First-principles data

| Crystal | Symmetry | System | measured | Theory | Average volume per atom [Å3/atom] |
|---|---|---|---|---|---|
| orthorhombic K2Ga2O2TeS | Pmm2 | (1,1) superlattice | - | DFT (PBEsol) | 22.7 |
| TaPt3Se8 | C2/m | at 4 GPa | - | rVV10 | 21.2 |
| trigonal ScAl3N4 | P3m1 | biaxially strained by +1% in the (0001) plane | - | DFT (PBEsol) | 11.5 |
| tetragonal Ba2SrHf3O9 | P4/mmm | - | - | DFT (PBEsol) | 14.2 |
| orthorhombic Y4Sb3Se | Pmm2 | - | - | PET-OMat-S (machine-learned potential) | 29.4 |
| Heusler Rh2HfAl | - | - | - | r2SCAN meta-GGA | 15.3 |
| tetragonal Y2RhIn | P4/mmm | - | - | r2SCAN meta-GGA | 23.4 |
| alpha-vanadyl sulfate | - | - | volume 11.48 Å³/atom (diffraction) | r²SCAN+U+rVV10 | 11.0 |
| tetragonal MgTaPd6 | P4/mmm | - | - | r2SCAN meta-GGA | 15.2 |
| YHfCu2 | P4/mmm | - | - | r2SCAN meta-GGA | 18.7 |
| orthorhombic V5Ru6Zn | Immm | - | - | r2SCAN meta-GGA | 13.3 |
| tetragonal AgPt | P4/nmm | - | - | MS1 | 15.7 |
| monoclinic ZrPtS4 | P2/m | biaxially strained by +2% in the (100) plane | - | r²SCAN+D3(BJ) | 21.0 |
| CdCl2-type nickel iodide | - | - | - | optB86b-vdW | 28.1 |
| antiperovskite Sr3SbN | - | - | - | r2SCAN meta-GGA | 27.9 |
| Ti3Ni4Ge2Si2 | Immm | - | - | r2SCAN meta-GGA | 13.2 |
| Ni3Cu2Zn2 | C2/m | - | - | r2SCAN meta-GGA | 11.4 |
| Al6P2AsSb3 | P3m1 | +3% biaxial strain in the (11-20) plane | - | PET-OMAD-S (machine-learned potential) | 25.9 |
| monoclinic Na2Sc2TiS6 | C2/m | - | - | r2SCAN meta-GGA | 21.1 |
| Zr5Rh6In | Immm | - | - | r2SCAN meta-GGA | 17.5 |
| L12 TiRh3 | - | - | volume 13.96 Å³/atom (diffraction) | rMS-RPBEl | 14.0 |
| tetragonal HgReO3 | P4/nmm | - | - | r²SCAN+rVV10 | 15.8 |
| Zr2Zn16Ga | R3m | - | - | r2SCAN meta-GGA | 14.8 |
| rhombohedral Pt6Ga8Si | R-3 | - | - | r2SCAN meta-GGA | 16.3 |